r2SCAN+SOC gives Li3ScRh2O6 in C2/m an Eg (r2SCAN+SOC) of 1.87 eV. r2SCAN+SOC predicts that BaCdAsF in P4/nmm has an Eg (r2SCAN+SOC) of 1.22 eV. r2SCAN+SOC gives LaPaN2Se in I4mm an Eg (r2SCAN+SOC) of 1.68 eV. r2SCAN+SOC predicts that Ba3SnS4 in Pm-3m has an Eg (r2SCAN+SOC) of 0.80 eV. r2SCAN+SOC predicts that C8H9IO2 in Cmc21 has an Eg (r2SCAN+SOC) of 3.70 eV. r2SCAN+SOC predicts that BaSrZnSe3 in Pnma has an Eg (r2SCAN+SOC) of 2.16 eV. r2SCAN+SOC predicts that Sr3YRhO6 in R-3c has an Eg (r2SCAN+SOC) of 2.62 eV. r2SCAN+SOC predicts that C9H10ClF2NPd in P-1 has an Eg (r2SCAN+SOC) of 2.98 eV. r2SCAN+SOC predicts that Cs2GeOSeS in C2/m has an Eg (r2SCAN+SOC) of 3.01 eV. r2SCAN+SOC gives C3H3InO6 in P63 an Eg (r2SCAN+SOC) of 5.49 eV. r2SCAN+SOC predicts that Hf2CoRhBi2 in Pm has an Eg (r2SCAN+SOC) of 0.77 eV. r2SCAN+SOC predicts that ZrAuIn in F-43m has an Eg (r2SCAN+SOC) of 0.48 eV. r2SCAN+SOC gives Ca2AuP in R-3m an Eg (r2SCAN+SOC) of 0.28 eV. r2SCAN+SOC predicts that K2HgZnBr6 in R3 has an Eg (r2SCAN+SOC) of 2.43 eV. r2SCAN+SOC predicts that Rb2Zn2TeO6 in C2/m has an Eg (r2SCAN+SOC) of 2.77 eV. r2SCAN+SOC gives barium tellurite in Pnma an Eg (r2SCAN+SOC) of 3.90 eV. Experimentally, BaTeO3 (P21/m) has an optical gap of 3.8 eV (from a Tauc plot for direct transitions, at an unstated temperature, by diffuse reflectance, on a powder). r2SCAN+SOC gives C14H8AgN3O3 in P-1 an Eg (r2SCAN+SOC) of 1.74 eV. r2SCAN+SOC gives Rb4NaTl3Br8 in R-3m an Eg (r2SCAN+SOC) of 3.58 eV. r2SCAN+SOC predicts that Sr2ScInSe5 in Cmc21 has an Eg (r2SCAN+SOC) of 1.71 eV. r2SCAN+SOC gives Fr2TlAsCl6 in Fm-3m an Eg (r2SCAN+SOC) of 1.07 eV. r2SCAN+SOC predicts that CsAu2PS4 in I222 has an Eg (r2SCAN+SOC) of 1.92 eV. r2SCAN+SOC gives Cs3NaZn2H8 in P-3m1 an Eg (r2SCAN+SOC) of 4.17 eV. r2SCAN+SOC gives CdBeS2 in I-42d an Eg (r2SCAN+SOC) of 2.96 eV. r2SCAN+SOC predicts that dicesium mercury tetrabromide in P21/c has an Eg (r2SCAN+SOC) of 2.87 eV. r2SCAN+SOC predicts that CaCu2GeSe4 in I-42m has an Eg (r2SCAN+SOC) of 0.98 eV. r2SCAN+SOC predicts that La(OH)2Cl in Pnma has an Eg (r2SCAN+SOC) of 5.06 eV. r2SCAN+SOC predicts that CsNaHg2Br6 in R-3 has an Eg (r2SCAN+SOC) of 2.52 eV. r2SCAN+SOC gives LiI·H2O in Pmma an Eg (r2SCAN+SOC) of 4.17 eV. r2SCAN+SOC gives Rb4AsCl in I41/amd an Eg (r2SCAN+SOC) of 0.30 eV. r2SCAN+SOC gives BaGaON in Pca21 an Eg (r2SCAN+SOC) of 2.26 eV. r2SCAN+SOC gives protoenstatite (magnesium metasilicate) an Eg (r2SCAN+SOC) of 5.54 eV. In experiments on MgSiO3 (enstatite, Pbca), the band gap is 8.8 eV (300 K, normal-incidence specular reflectance). r2SCAN+SOC predicts that C6H6CdN8O4 in C2/c has an Eg (r2SCAN+SOC) of 4.45 eV.